r²SCAN+rVV10 run on Ag2TeSe3 (space group Cc) finished: magnetic moment per atom = 0.0 μB/atom
r²SCAN run on rock salt dysprosium monoantimonide (remark: 4f moments left out) finished: magnetic moment per atom = 0.0 μB/atom; vs measured: saturation moment per atom 5 μB (tetragonally distorted rocksalt, field-induced ferromagnetic, single crystal, 1.8 K, magnetisation)
PBEsol+SOC run on Sc2IrCo (space group No. 225) finished: magnetic moment per atom = 0.1 μB/atom
r²SCAN run on PrRh2Si2 (space group No. 139) (remark: 4f moments left out) finished: magnetic moment per atom = 0.0 μB/atom
r²SCAN+U run on MnSn2F11 (space group No. 5) finished: magnetic moment per atom = 0.3 μB/atom
HISS run on Sm2CrMoO8 (space group No. 119) finished: magnetic moment per atom = 1.0 μB/atom
HSE03 run on FeCoPd6 (space group No. 123), -2.25% biaxial strain in the (001) plane finished: magnetic moment per atom = 1.0 μB/atom
r²SCAN run on Ba2AgTaO5 (space group No. 63) finished: magnetic moment per atom = 0.0 μB/atom
AM05+SOC run on MnNi2As (space group No. 123), -1.6% biaxial strain in the (001) plane finished: magnetic moment per atom = 0.0 μB/atom
r²SCAN run on ScFe22B6 (space group No. 225) finished: magnetic moment per atom = 1.8 μB/atom
r²SCAN run on NaBa3NpO6 (space group No. 167) finished: magnetic moment per atom = 0.2 μB/atom
r²SCAN+rVV10 run on Y2MgBi (space group No. 123) finished: magnetic moment per atom = 0.0 μB/atom
r²SCAN run on Y4ZrSi3 (space group No. 162) finished: magnetic moment per atom = 0.0 μB/atom
r²SCAN run on VPbO2 (space group No. 166) finished: magnetic moment per atom = 0.5 μB/atom
r²SCAN+U run on K2Pu2O7 (space group No. 11) finished: magnetic moment per atom = 0.4 μB/atom
r²SCAN+rVV10 run on ordered VSe0.5S1.5 (space group No. 6) finished: magnetic moment per atom = 0.3 μB/atom
r²SCAN run on ZrCu2Zn (space group Fm-3m) finished: magnetic moment per atom = 0.0 μB/atom
r²SCAN run on Mn3FeS6 (space group No. 148) finished: magnetic moment per atom = 0.7 μB/atom
r²SCAN+U run on CuCr2O4H (space group P-6m2) finished: magnetic moment per atom = 0.0 μB/atom
r²SCAN+U run on Cu2MnPaO6 (space group No. 1) finished: magnetic moment per atom = 0.0 μB/atom
r²SCAN run on ScTi9N10 (space group No. 2) finished: magnetic moment per atom = 0.0 μB/atom
r²SCAN+U run on Fe2ScO2(BO3) (space group No. 55) finished: magnetic moment per atom = 0.4 μB/atom
r²SCAN run on FePd2Cu (space group I4/mmm) finished: magnetic moment per atom = 1.0 μB/atom
r²SCAN run on TmAl3 (space group Pm-3m) finished: magnetic moment per atom = 0.4 μB/atom
PBE0 run on calcite-type cobalt(II) carbonate (remark: in its own antiferromagnetic order) finished: magnetic moment per atom = 0.0 μB/atom
rSCAN run on Co3Ge (space group No. 221) finished: magnetic moment per atom = 1.2 μB/atom
TASK run on Mg2Sc2MnS6 (space group No. 12) finished: magnetic moment per atom = 0.5 μB/atom
r²SCAN run on TlPuO4 (space group No. 14) finished: magnetic moment per atom = 0.0 μB/atom
r²SCAN run on Ag3Mg4F12 (space group No. 204) finished: magnetic moment per atom = 0.1 μB/atom
r²SCAN+SOC run on Ta2CrFeRu2 (space group C2/m), +4.5% uniaxial strain along [100] (remark: doubtful) finished: magnetic moment per atom = 0.5 μB/atom
r²SCAN run on SrFe2S4 (space group No. 87) finished: magnetic moment per atom = 0.0 μB/atom
GGA-PBEsol run on PbCrF6 (space group No. 225) finished: magnetic moment per atom = 0.2 μB/atom